Computed values

Bi6CoO8(SO4)2 (C2) by r²SCAN+U -> vibrational Helmholtz energy A_vib at 50 K 67 meV per atom, vibrational Helmholtz energy A_vib at 100 K 64 meV per atom, vibrational Helmholtz energy A_vib at 200 K 49 meV per atom, vibrational Helmholtz energy A_vib at 298 K 27 meV per atom, vibrational Helmholtz energy A_vib at 600 K -76 meV per atom, vibrational Helmholtz energy A_vib at 1000 K -267 meV per atom
RhSb3S8 (R-3m), at 600 K by r²SCAN+rVV10 -> median mean free path of heat-carrying phonons 21 nm, median phonon group velocity (heat-carrying modes) 2.5 km/s, median phonon scattering time for heat-carrying modes 6.5 ps
Nb6Mo (C2/m) by N12 -> computed E_g 0.0 eV
InSnF7 (P21/c) by HSE06 hybrid DFT -> high-frequency dielectric constant 2.25, RI 1.50, optical birefringence 0.008, electronic zero-frequency reflectivity R(0) 0.040, electronic polarizability 8.42 Å³ per formula unit
Hf3Zr2TiN6 (P-3m1), substitutional S impurity at the N site (site 2 of 3), 1 in 24 by SevenNet-l3i5 (machine-learned potential) -> substitution energy E_sub 1.9 eV
La4RuAl (C2/c) by r2SCAN meta-GGA -> cell volume per atom 30 Å3/atom
SrPt2GeSi (P4/nmm) by r2SCAN meta-GGA -> Drude plasma frequency 4.84 eV, Fermi velocity v_F (rms) 6.47 ×10⁵ m/s, product of resistivity and mean free path 13.9 ×10⁻¹⁶ Ω m², minimum plasma frequency 1.88 eV, maximum plasma frequency 5.78 eV, resistivity–mean free path product along the best axis 9.77 ×10⁻¹⁶ Ω m²
monoclinic HfO2, defect pair of a substitutional Al impurity at the Hf site and a substitutional Mg impurity at the Hf site by HSE06 hybrid DFT (remark: the host may rearrange around Al_Hf–Mg_Hf(0); shallow levels aren't counted) -> highest stable charge state q_max 0 e
ZnBeTe2 (I-42d) by derived from G0W0 from HSE06 -> band gap increase from HSE06 to G0W0 0.53 eV
YbIn2P2 (R-3m) by r2SCAN meta-GGA -> shortest In–P distance 2.62 Å, shortest Yb–P distance 2.89 Å
monoclinic Ga2O3, defect pair of a substitutional S impurity at the O site and a substitutional Ti impurity at the Ga site by PBE0 (remark: S_O–Ti_Ga(+5) may not be converged; S_O(+4) may not be converged; the host may rearrange around S_O(+4)) -> binding energy (S_O[4+] + Ti_Ga[+] -> (S_O-Ti_Ga)[5+], energy cost of separating the pair) -1.28 eV
Mg11Pd4In9 (Cmmm) by r2SCAN meta-GGA -> D(E_F) 0.29 per eV per atom
PtPd2Au (P4/mmm) by HSE06 hybrid DFT -> DOS near E_F (about ±0.2 eV) 0.967 states/eV per atom, ⟨v_F⟩ 3.792 10⁵ m/s, second-order elastic constant C11 261.4 GPa, second-order elastic constant C12 129.9 GPa, second-order elastic constant C13 173.2 GPa, second-order elastic constant C33 226.6 GPa
La5YAu6 (Immm) by r2SCAN meta-GGA -> volume-normalized absorption cross section of a small nanosphere in water (400–700 nm) 33 μm²/μm³, volume-normalized absorption cross section of a small nanosphere in water (700–1350 nm) 6.9 μm²/μm³
Ru/AlP (001) stack by r2SCAN meta-GGA -> interfacial energy per unit area (γ_int) 1.28 J m-2
NaBiO2 (C2/c) by r2SCAN meta-GGA -> cell volume per atom 16 Å3/atom; vs observed: volume 15.60 Å³/atom (diffraction)